Formula	Symmetry	Case	Method	Cell volume per atom [Å3/atom]	lab value
Cs2AgGaCl6	Fm-3m	-	r2SCAN+rVV10	26.4	-
CuTi2O5	C2/c	-	r2SCAN+U	10.6	-
TiHfC2	I41/amd	-	DFT-r2SCAN	11.4	-
LiNiF3	P1	-	r2SCAN+rVV10	9.7	-
ZrTaGe2	R-3m	-	PET-OMAD-S (machine-learned potential)	18.6	-
LuIn4P5S20	C2	-	r2SCAN+rVV10	24.1	-
Na6MgTiO4(N3)4	P2/m	-	r2SCANh	11.5	-
AlB3N4	Cm	-	DFT-PBEsol	7.0	-
AlN	F-43m	-	DFT (LDA)	10.3	AlN (P63mc): volume 10.43 Å³/atom (diffraction)
L12 LuAl3	-	-	DFT-r2SCAN	18.0	-
PtS2	P63mc	-	r2SCAN+rVV10	19.3	PtS2 (P-3m1): volume 18.26 Å³/atom (diffraction)
KAuPo2	P4/mbm	-	r2SCAN+rVV10	34.5	-
CsBrCl2	R-3m	-	r2SCAN+rVV10	31.8	-
RbNaCaCl4	P4122	-	r2SCAN+rVV10	29.0	-
NbMo	Pm-3m	-	PET-OMAD-S (machine-learned potential)	16.3	-
LiMgGaF6	P-31c	-	DFT-PBE	10.8	-
alpha-PbO2-type TiO2	-	-	DFT-r2SCAN	10.2	TiO2 (P42/mnm): volume 10.39 Å³/atom (300 K, diffraction)
antifluorite Li2O	-	-1.2% (111) biaxial strain	DFT-PBEsol	7.9	unstrained Li2O (Fm-3m): volume 8.23 Å³/atom (diffraction)
MgAu2Sn	P4/mmm	-	DFT-r2SCAN	19.5	-
WOCl3	P42nm	-	DFT-PBE	27.9	-
BaSb2O6	P-31m	-	DFT-r2SCAN	15.8	volume 15.59 Å³/atom (294 K, diffraction)
Mg2Si	Fm-3m	-	LAK	21.0	volume 21.22 Å³/atom (diffraction)
CdBr2	Pnnm	-	DFT-r2SCAN	29.5	-
rutile ZnF2	P42/mnm	at 8 GPa	DFT-PBE	11.4	ZnF2 (P42/mnm) at ambient pressure: volume 11.55 Å³/atom (diffraction)